DFT results

VW4S6Se4 (P3m1, no. 156); PBEsol+DMFT; linear specific heat coefficient γ 22.83 mJ/(mol K²)
Mo-Ag compound Mo3Ag (Pm-3n, no. 223); PBEsol+DMFT; linear specific heat coefficient γ 7.612 mJ/(mol K²)
Cr-Rh compound CrRh3 (Pm-3m, no. 221); PBEsol+DMFT; linear specific heat coefficient γ 36.524 mJ/(mol K²)
FeMoSe4 (iron molybdenum selenide) (P2/c, no. 13); PBEsol+DMFT; linear specific heat coefficient γ 8.148 mJ/(mol K²)
Co-Al compound CoAl7 (Fm-3m, no. 225); PBEsol+DMFT; linear specific heat coefficient γ 10.784 mJ/(mol K²)
Ni-Cu compound Ni4Cu3 (I4/mmm, no. 139), biaxially strained by -0.75% in the (001) plane; PBEsol+DMFT; linear specific heat coefficient γ 61.593 mJ/(mol K²)
Pt-Co-Ni compound PtCo3Ni (R3m, no. 160), +1.5% strain along [010], no Poisson relaxation; PBEsol+DMFT; linear specific heat coefficient γ 76.50 mJ/(mol K²)
Ru-Ir compound Ru3Ir4 (I4/mmm, no. 139), fixed Ni3Ir4 cell; PBEsol+DMFT; linear specific heat coefficient γ 16.492 mJ/(mol K²)
TiVGe (titanium vanadium germanide) (I4/mmm, no. 139); PBEsol+DMFT; linear specific heat coefficient γ 4.857 mJ/(mol K²)
Ir-Co-Pt compound IrCo2Pt (R-3m, no. 166), (11-20) surface, 4.0-Å-thick slab; PBEsol+DMFT; linear specific heat coefficient γ 120.80 mJ/(mol K²)
Mn2B2Ge (Cmmm); PBEsol+DMFT; linear specific heat coefficient γ 28.685 mJ/(mol K²)
CoIn (Pm-3m); PBEsol+DMFT; linear specific heat coefficient γ 9.956 mJ/(mol K²)
Ni-Ru compound Ni2Ru3 (R-3m, no. 166), fixed Ni2Cu3 cell; PBEsol+DMFT; linear specific heat coefficient γ 19.635 mJ/(mol K²)
VPtSe3Te (C2/m, no. 12); PBEsol+DMFT; linear specific heat coefficient γ 36.396 mJ/(mol K²)
rutile VO2 (P42/mnm); PBEsol+DMFT; linear specific heat coefficient γ 21.690 mJ/(mol K²)
Sc-Ru-Ni compound Sc2RuNi (Fm-3m, no. 225), (110) surface, 4.4-Å-thick slab; PBEsol+DMFT; linear specific heat coefficient γ 4.600 mJ/(mol K²)
V2TaSn (Cmcm); PBEsol+DMFT; linear specific heat coefficient γ 11.300 mJ/(mol K²)
Mn2Ti2CSi2 (I4/mmm, no. 139); PBEsol+DMFT; linear specific heat coefficient γ 34.839 mJ/(mol K²)
Ni-In compound Ni3In (Pm-3m, no. 221), [001]–[110] shear strain: +4.5%; PBEsol+DMFT; linear specific heat coefficient γ 26.224 mJ/(mol K²) [measured: Ni3In (P63/mmc): Sommerfeld coefficient 51.6 mJ/(mol K²) (with the phonons' share taken from Ni₃Sn, at a low temperature, from the heat capacity, on a sintered polycrystal)]
Hf-Ni compound HfNi7 (P-6m2, no. 187); PBEsol+DMFT; linear specific heat coefficient γ 63.568 mJ/(mol K²)
WMoSi2 (tungsten molybdenum silicide) (P-6m2, no. 187); PBEsol+DMFT; linear specific heat coefficient γ 3.540 mJ/(mol K²)
Hf-Ru-Ga compound HfRuGa2 (Cmcm, no. 63); PBEsol+DMFT; linear specific heat coefficient γ 7.052 mJ/(mol K²)
Fe4Ga3Ge (iron gallium germanide) (P4/mmm, no. 123); PBEsol+DMFT; linear specific heat coefficient γ 46.432 mJ/(mol K²)
PtNi (Pmmn), -2% uniaxial strain along [001]; PBEsol+DMFT; linear specific heat coefficient γ 18.528 mJ/(mol K²) [measured: unstrained Pt0.5Ni0.5 (alloy, disordered fcc, Fm-3m): Sommerfeld coefficient 12.81 mJ/(mol K²) (polycrystal, disordered, low-temperature specific heat)]
Ta-Nb-Al compound TaNb2Al (P4/mmm, no. 123), (110) surface, 7.2-Å-thick slab; PBEsol+DMFT; linear specific heat coefficient γ 12.192 mJ/(mol K²)
Co5PdAl6 (Cmmm), +1.5% uniaxial strain along [010]; PBEsol+DMFT; linear specific heat coefficient γ 31.28 mJ/(mol K²)
SrNiGe3 (strontium nickel germanide) (I4mm, no. 107); PBEsol+DMFT; linear specific heat coefficient γ 4.550 mJ/(mol K²)
Nb-Ni-Bi compound Nb2NiBi (P21/m, no. 11); PBEsol+DMFT; linear specific heat coefficient γ 10.100 mJ/(mol K²)
Co2GaGe (cobalt gallium germanide) (Fm-3m, no. 225), biaxially strained by +4.5% in the (001) plane; PBEsol+DMFT; linear specific heat coefficient γ 15.452 mJ/(mol K²)
Ti4As4TeSe3 (C2, no. 5); PBEsol+DMFT; linear specific heat coefficient γ 4.37 mJ/(mol K²)
SnVMoS6 (tin vanadium molybdenum sulfide) (P3m1, no. 156), under 2 GPa pressure; PBEsol+DMFT; linear specific heat coefficient γ 24.363 mJ/(mol K²)
Cr3CAs (Cmcm); PBEsol+DMFT (remark: not the ground state); linear specific heat coefficient γ 47.535 mJ/(mol K²)